derived from a search for surface states (r2SCAN+rVV10) predicts that chalcopyrite MgSiP2 (I-42d) (remark: may differ on a face or cut of like energy) has a semi-local surface gap normalised to the bulk value, E_g,surf/E_g,bulk of 90 %.
r²SCAN gives YAg2In(111) surface (Fm-3m) (half a plane of Ag termination above Y) a vacuum work function of 3.4 eV.
As measured, CuPS3 (P42/mnm) at ambient pressure has a band gap of 2.2 eV (298 K, UV-vis diffuse reflectance). DD-RSH-CAM predicts that CuPS3 (P4_2/mnm) (at a pressure of 2 GPa) has a calculated electronic band gap of 2.6 eV.
HSE predicts that Rb3Ag2PdF9 (P-3m1) has a calculated electronic band gap of 0.0 eV.
r²SCAN predicts that LaIn5 (Immm) has a formation energy per atom of -0.4 eV/atom.
GGA-PBEsol gives BeMg4SSe4 (R3m) a formation energy per atom of -1.1 eV/atom.
Boltzmann equation in r2SCAN+rVV10 gives MgZn4S5 (Imm2) an off-diagonal share of the lattice thermal conductivity at 300 K from r2SCAN Boltzmann transport of 1.07 %, a max/min LTC anisotropy at 300 K (DFT-r2SCAN + BTE) of 1.46, a worst-direction phonon thermal conductivity k_ph at 300 K (Boltzmann transport, r2SCAN) of 14.29 W/(m K), a mean relative phonon linewidth at 300 K (BTE, r2SCAN) of 1.41 % and an isotropically averaged lattice contribution to the thermal conductivity at 300 K (vdW-corrected r2SCAN) of 17.7 W/(m K).
r2SCAN+rVV10 gives Cu3Au(110) deposited on Gd2O3(110) a shortest interatomic distance across the interface of 1.92 angstrom and an interfacial dipole energy of 2.22 eV.
r2SCAN+rVV10 with HSE06 band edges predicts that I substituting for Se in In6Se7 (P2_1/m) (Wyckoff 2e, x = 0.16, y = 0.25, z = 0.49) (remark: further charges may be stable) has a trap level E_t − E_v (+/0) of 0.30 eV and a donor ionization energy (+/0) of 0.00 eV.
r²SCAN predicts that SrCa5Mg4 (P4/mmm) has a Drude plasma energy ħΩ_p of 4.43 eV, an rms electron group velocity at E_F of 5.39 ×10⁵ m/s, a bulk resistivity × electron mean free path of 14.8 ×10⁻¹⁶ Ω m², a minimum unscreened plasma frequency of 3.95 eV, a largest intraband plasma frequency of 4.65 eV and a product of bulk resistivity and mean free path (ρ_0λ) along the optimal axis of 14.1 ×10⁻¹⁶ Ω m².
vdW-DF3-opt2 predicts that rock-salt EuS (Fm-3m) has a Eu spin magnetic moment m_s of 6.68 μ_B.
r²SCAN gives high-temperature monoclinic bismuth(III) phosphate (300 K) a lattice thermal conductivity along the a axis of 3.0 W/(m K), a phonon thermal conductivity along b of 2.6 W/(m K) and a lattice thermal conductivity along [001] of 4.0 W/(m K).
r2SCAN+rVV10 gives cubic TaN(100) deposited on NbAs(001) a shortest interatomic distance across the interface of 2.23 angstrom.
r²SCAN gives MoFe4Pt (F-43m) a net magnetization of 1.29 T and a Fermi-level spin polarization of -25 %.
r2SCAN+rVV10 gives Pb2ZnO2Cl2 (C2/m) a formation energy per atom of -1.5 eV/atom.
r²SCAN gives Pb2EuAl3O8 (Pn-3m) a minimum aluminum–oxygen bond distance d_min of 1.74 angstrom, a minimum europium–oxygen bond distance d_min of 2.30 angstrom and a minimum lead–oxygen bond distance d_min of 2.34 angstrom.
In experiments on Na5Co3F14 (chiolite, P4/mnc), the saturation moment per atom is 0.141 μB (4.2 K). r2SCAN+U gives Na5Co3F14 (P2_1/c) a magnetic moment per atom of 0.2 Bohr magnetons per atom.
r2SCAN shifted to the HSE06 gap predicts that SrCu2GeS4 (Pmn21) has a calculated offset of the absorption onset above the band gap of 0.17 eV, a direct-transition absorption onset at α = 10 × 10⁴ cm⁻¹ of 3.12 eV, a 589 nm absorption coefficient due to k-conserving transitions of 0.00 per μm and a η_max of an ideal 0.5 μm thick solar cell (direct transitions only) of 10.5 %.
TPSS gives ScZrTaO6 (P-31c) a m_h* (harmonic average over directions) of 1.130 m_0.
GGA-PBEsol gives Al3B5N5As3 (P3m1) a density of states within about 0.4 eV of the Fermi energy of 0.079 states/eV per atom.
PET-OMAD-S (machine-learned potential) gives AgAsSnS4 (Imma) a K_0 of 68 GPa.
r²SCAN predicts that Sr2Zn2Ga (C2/c) has a resistivity–mean free path product along the worst axis of 40.8 ×10⁻¹⁶ Ω m².
Boltzmann equation in PET-MAD, on a structure that the potential relaxed and DFT didn't, with Ga's mass set to 52 predicts that Ga2SiO5 (P-1) (temperature: 600, mass of: Ga, mass: 52.0) has a relative coherence contribution to the lattice thermal conductivity at 600 K (BTE, machine-learned potential, mass of one element modified) of 25.58 %, a relative contribution of four-phonon processes to the scattering of heat-carrying modes at 600 K, from the Boltzmann transport equation with a machine-learned potential and one element's atomic mass modified of 8.6 %, a phonon mean free path at 50% cumulative lattice thermal conductivity at 600 K (BTE, machine-learning potential, one element's mass changed) of 17.6 nm, a κ_L along a at 600 K (MLIP + BTE, one element's mass changed) of 4.26 W/(m K), a b-axis lattice thermal conductivity κ_lat at 600 K with mass substitution on one element (machine-learned interatomic potential, phonon BTE) of 3.88 W/(m K) and a lattice thermal conductivity along the c axis at 600 K (BTE, machine-learning potential) with the atomic mass of one element changed of 3.98 W/(m K).
Measurements on BiFeO3 (R3c) find a size of the birefringence of 0.34 (at 550 nm, optically negative, 297 K, retardation measured on an oblique cut). Measurements on BiFeO3 (R3c) find a refractive index of 2.6 (film, at 635 nm, transmission). HSE06, on the structure from r2SCAN+U, of the electrons alone, at long wavelengths gives rhombohedral BFO (R3c) a birefringence δ of 0.126 and a n of 2.518.